## NiTiTeO₆ (#163), at 300 K
r²SCAN+U results
percentage ratio of third-order to harmonic forces under classical thermal sampling: 13
4ph percentage of the scattering rate of heat-carrying modes: 5
wave-like tunneling share of κ_L in percent: 4

## ScNiIr (#74)
r2SCAN meta-GGA results
remark: metallic, and in good metals electrons carry most of the heat
K/G: 2.48
v_l: 5.27 km/s
transverse speed of sound: 2.70 km/s
Debye sound velocity v_D: 3.02 km/s
characteristic Debye temperature Θ: 366 K
κ_ph,min: 0.98 W/mK

## Zr₃Pd₄Bi₂Sb₂ (#121), holes
r²SCAN with spin–orbit coupling results
remark: The undoped crystal's own electrons and holes change the coefficient by 10 μV/K or more up to 10¹⁸ per cm³ at 600 K and up to 10¹⁹ at 900 K, and the second set's often at heavier doping and lower temperature too. Those values, of which some even have their sign reversed, hang on the gap, and on giving electrons and holes the same relaxation time. HSE06 gives these bands a gap of 0.78 eV
S (300 K, doping 1e+18 cm⁻³): 591 μV K⁻¹
S (300 K, doping 1e+19 cm⁻³): 394 μV K⁻¹
S (300 K, doping 1e+20 cm⁻³): 207 μV K⁻¹
S (300 K, doping 1e+21 cm⁻³): 75 μV K⁻¹

## USbTe (#129)
MACE-MPA-0 (machine-learned potential) results
average volume per atom: 28.0 Å³ per atom
lab value: volume = 28.15 Å³/atom (diffraction)

## La2Au2Ga (P4/mbm)
PET-MAD-S 1.6 (machine-learned potential) results
formation energy from the elements: -0.80 eV atom⁻¹

## AlP(110) [F-43m] on an Au₂O₃(010) [Fdd2] substrate
r²SCAN+rVV10 with HSE06 band edges results
valence band offset E_v(film) − E_v(substrate): 1.17 eV
conduction band offset E_c(film) − E_c(substrate): 0.939 eV

## CsTlCl₄ (#14)
r²SCAN+rVV10 results
electric field gradient V_zz at Cs: 1.84 ×10²¹ V/m²
asymmetry parameter of the electric field gradient at Cs: 0.96
size of the Cs NMR quadrupolar coupling C_Q: 0.153 MHz
maximum cesium nuclear quadrupole resonance (NQR) frequency: 0.029 MHz
electric field gradient V_zz at Tl: -11.2 ×10²¹ V/m²
asymmetry parameter of the electric field gradient at Tl: 0.28

## Sr₂MgAg₃In₄ (#115)
r2SCAN meta-GGA results
Sr 4d partial density of states at the Fermi level per eV per Sr atom: 0.56
Ag 4d partial density of states at the Fermi level per eV per Ag atom: 0.063
In 5s partial density of states at the Fermi level per eV per In atom: 0.051
In 5p partial density of states at the Fermi level per eV per In atom: 0.78